Formula  Space group  System  Theory  Remark  Result  observed
La2MnPdO6  R-3  -  r2SCAN  -  electron DOS mass 3.16 mₑ; lightest principal electron mass 0.72 mₑ; effective electron mass m_n* in the direction of largest mass 0.90 mₑ; energy of the next band above the CBM at the same k-point, relative to the CBM 0.00 eV; valence-band DOS effective mass 1.59 mₑ; minimum eigenvalue of the hole effective-mass tensor 0.52 mₑ  -
boron orthophosphate  P21/c  -  r2SCAN+rVV10  -  volume per atom 13.3 Å^3/atom  BPO4 (P3121): volume = 9.48 Å³/atom (diffraction)
BiSbSeTe2  -  sheet, two layers, turned 180°, Te over Bi  GLLB-SC  -  calculated minimum direct band gap 0.872 eV  -
Au  Fm-3m  -1% biaxial strain in the (001) plane  r2SCAN  -  ρ_ab (phonon-limited, 300 K) 2.789 μΩ cm; ρ_c (phonon-limited, 300 K) 2.869 μΩ cm; electron-phonon mass enhancement parameter λ 0.203; electron mean free path at 300 K 31.27 nm  unstrained Au (Fm-3m): resistivity = 2.4 μΩ cm (bulk value), electron–phonon coupling constant = 0.13 (femtosecond pump-probe reflectivity); unstrained Au (fcc, Fm-3m): resistivity = 2.2 μΩ cm (293 K)
rock-salt strontium monotelluride  -  -  PBEsol  -  Hill-averaged shear modulus G_H 21.93 GPa; VRH Young's modulus 54.63 GPa; C11 86.64 GPa; C12 10.35 GPa; C44 14.87 GPa  -
RbNaCuI3  Cmcm  -  r2SCAN+rVV10  -  enthalpy of formation -1.12 eV/atom  -
Bi2SeS2  R-3m  temperature: 300, bands: hse06, carriers: electrons, doping: 19  perturbation theory (r2SCAN)  -  electronic dielectric constant supplied to AMSET 12.6  -
cooperite (platinous sulfide)  -  +3% strain along [001], no Poisson relaxation  PET-OMAD-S (machine-learned potential)  -  strain-induced change in total energy 13.27 meV per atom; uniaxial stress σ (positive in tension) 7.430 GPa  -
LiSrPo3  Cmcm  -  r2SCAN  -  enthalpy of formation -0.98 eV/atom  -
ZrCuSiAs-type LaZnAsO  -  -  r2SCAN with independent particles and r2SCAN's gap  -  ε_∞ (IPA) 9.36; spread of the absorption onset energy E_onset between polarisations 0.63 eV  -
Ag2IBr(100) surface  P4/nmm  film thickness 4.3 Å  HSE06@PBE  -  calculated minimum direct band gap 3.084 eV  -
SnSi7Ge8  F-43m  -  PBE  -  volume per atom 23.0 Å^3/atom  -
L12 LuAl3  -  -  PET-OMat-S (machine-learned potential)  -  speed of sound (longitudinal, polycrystalline) 5.334 km s⁻¹; transverse wave speed c_T in a polycrystalline solid 3.310 km s⁻¹; Debye temperature Θ_D from the average sound velocity 410.0 K  -
bcc elemental iron(001) surface  -  film thickness 5.7 Å  PBEsol  -  D(E) averaged from about 0.2 eV below to about 0.2 eV above E_F 1.422 states/eV per atom; spin polarization near the Fermi level -64.75 %; maximum atom-resolved spin moment 2.880 Bohr magnetons  -
Tm5Ag12In3  R-3m  -  PBE  4f moments left out  net spin moment 0.00 μ_B/atom  -
CaZnTi2O6  P42/nmc  -  HSE06  -  calculated direct band gap 3.46 eV  -
ErSF  P4/nmm  -  HSE06  4f levels left out  calculated band gap E_g 2.23 eV  -
Zr5Rh3  P63/mcm  -  r2SCAN  -  current spin polarization (I_maj − I_min)/(I_maj + I_min) 0.0 %; minimum plasma energy ħω_p over all directions 2.13 eV; largest plasma energy ħω_p along any direction 3.71 eV; resistivity–mean free path product 18.3 10⁻¹⁶ Ω m²; resistivity–mean free path product along the most favorable axis 11.4 10⁻¹⁶ Ω m²; resistivity scaling figure of merit ρ_0 × λ (worst axis) 26.3 10⁻¹⁶ Ω m²  -
UIr2Si2  P4/nmm  -  r2SCAN  -  calculated density 13.45 g/cm3; energy relative to the most stable decomposition products 16 meV per atom; E_coh per atom 6.77 eV/atom; total DOS at the Fermi energy 0.63 per eV per atom  -
GdCo2Cu3  P6/mmm  -  r2SCAN  -  calculated density 9.06 g/cm3; energy relative to the most stable decomposition products 155 meV per atom; E_coh per atom 4.17 eV/atom; total DOS at the Fermi energy 0.84 per eV per atom  -
MoI2Cl  Amm2  -  r2SCAN+rVV10  -  net spin moment 0.00 μ_B/atom  -
MnFeO3  C2  -  r2SCAN+U  -  maximum altermagnetic splitting ΔE_max 0.19 eV; mean altermagnetic band splitting 0.051 eV; energy of the lowest non-altermagnetic order relative to the lowest altermagnetic order 32.8 meV per magnetic atom  -
ditantalum silicide  I4/mcm  under an applied pressure of 12 GPa  PBEsol  -  dilatation ΔV/V -4.672 %  -
PdAuF5  Cm  -  r2SCAN  -  calculated density 5.92 g/cm3; E_coh per atom 2.95 eV/atom; total DOS at the Fermi energy 0.05 per eV per atom  -